Computed values

When HfNbInC (P-3m1) is calculated with PBEsol, the volume is 16.3 Å³/atom. We ran r²SCAN on a TiSi₂ contact to AlN(0001) and found that its interface energy is 1.88 J/m². When MgLaAl₂ (P4/mmm, #123) is calculated with r²SCAN, the lowest optical phonon at the zone centre (negative if imaginary) is 89.33 cm⁻¹. When C₁₂H₆N₄O₂Zn (Pc, #7) is calculated with r²SCAN + SOC, the valence spin splitting is 0.00 meV and the conduction spin splitting is 0.00 meV. We ran r²SCAN + SOC on SrFeCoSi2 (I-4m2) and found that its spin magnetisation is 0.08 T. We ran r²SCAN on Nb4SnB3 (P63/mmc) and found that its unscreened plasma energy of free electrons is 3.62 eV, its least unscreened plasma energy over polarisations is 2.66 eV, its lowest plasmon is 19.93 eV, its sunlight absorbed by an opaque piece is 47 %, its daylight through a 10 nm film is 19 % and its width of hyperbolic range is 0.00 eV. When SnTaMoS₆ (P3m1, #156) (at 1.5 GPa) is calculated with LDA, the density of states within about 0.2 eV of the Fermi level is 0.337 states/eV per atom. When dibarium silicate (Fddd, #70) is calculated with PBEsol (remark: without LO-TO splitting), the top optical phonon is 855 cm-1. In the lab, Ba2SiO4 (Pnma) shows a highest zone-centre phonon of 910 cm⁻¹ (powder, Raman). When RbSbO(OH)4 (P-1) is calculated with HSE06, the calculated least direct gap is 5.43 eV, the calculated band gap with spin-orbit coupling is 5.41 eV and the calculated least direct gap with spin-orbit coupling is 5.43 eV. We ran vdW-DF-C09 on LuAl (Pm3̄m, #221) and found that its bulk modulus is 74 GPa. When Mg₂NbIr₂ (Cmmm, #65) is calculated with r²SCAN, the states at Fermi level with spin-orbit coupling is 0.53 per eV per atom and the cohesive energy with spin-orbit coupling is 4.94 eV/atom. We ran r²SCAN on Cu₁₇SiP₉ (I4̄m2, #119) and found that its volume is 13.6 Å³/atom. We ran r²SCAN+rVV10 on MgMn3Se4 (Pmn21) and found that its elastic constant (C44) is 12.6 GPa, its elastic constant (C55) is 12.7 GPa and its elastic constant (C66) is 13.8 GPa. We ran r²SCAN+U on Mn₃Cr₄CmO₁₂ (Im3̄, #204) (T/K = 600) and found that its isochoric heat capacity is 3.76 MJ/(m³ K) and its cubic forces at classical thermal displacements percent of harmonic is 20. We ran r²SCAN on Zr2IrPd (P21/m) and found that its field gradient Vzz (Pd) is 6.28 ×10²¹ V/m², its field gradient's asymmetry (Pd) is 0.25, its quadrupole coupling size (Pd) is 100 MHz and its highest NQR line (Pd) is 29.7 MHz. When ZnBeSe₂ (Pna2₁, #33) is calculated with HSE06, the electronic permittivity is 5.81, the refractive index is 2.41, the birefringence is 0.035, the reflectance below the gap is 0.171 and the electronic polarisability is 11.6 Å³ per formula unit. When Bi₂CoFeO₆ (0001) (R3, #146) is calculated with r²SCAN, the surface energy is 1.11 J/m2. We ran r²SCAN+rVV10 with HSE06 band edges on cubic GeTe(111) deposited on CaCrO₄(100) and found that its valence offset (film less substrate) is 3.67 eV and its conduction offset (film less substrate) is 0.392 eV. We ran r²SCAN on Li₂Ca₃N₆ (Pmma, #51) and found that its volume is 12.3 Å³/atom. When YCoSn (Pnma, #62) is calculated with r²SCAN, the sizes of spin moments (with spin-orbit coupling, Co) is 1.63 μB. When Ni₅Sn (Cmmm, #65) (+1% biaxial strain parallel to (001)) is calculated with PBEsol, the volume is 11.8 Å³/atom. We ran HSE06 on an interstitial F atom next to an interstitial F atom in diamond-cubic germanium (Fd3̄m, #227) and found that its binding energy (positive if they attract) (F_i(-1) + F_i(+1) → F_i–F_i(0)) is 0.95 eV and its binding energy (positive if they attract) (F_i(-1) + F_i(-1) → F_i–F_i(-2)) is -0.16 eV. We ran DD-RSH-CAM on a Fe atom occupying a Li lattice site in lithium orthogermanate (Cmcm, #63) (Wyckoff position 8g (0.15, 0.27, 0.25)) and found that its transition level above valence band (+2/+1) is 3.33 eV, its transition level below conduction band (+2/+1) is 5.33 eV, its transition level above valence band (+1/0) is 7.35 eV, its transition level below conduction band (+1/0) is 1.31 eV, its transition level above valence band (0/-2) is 7.97 eV and its transition level below conduction band (0/-2) is 0.68 eV. We ran LDA on Fe₂Ir₃Zn (101) (P4/mmm, #123) (thickness t = 10.4 Å) (remark: doubtful: it includes the strain energy of another functional's geometry) and found that its surface energy is 3.29 J/m2.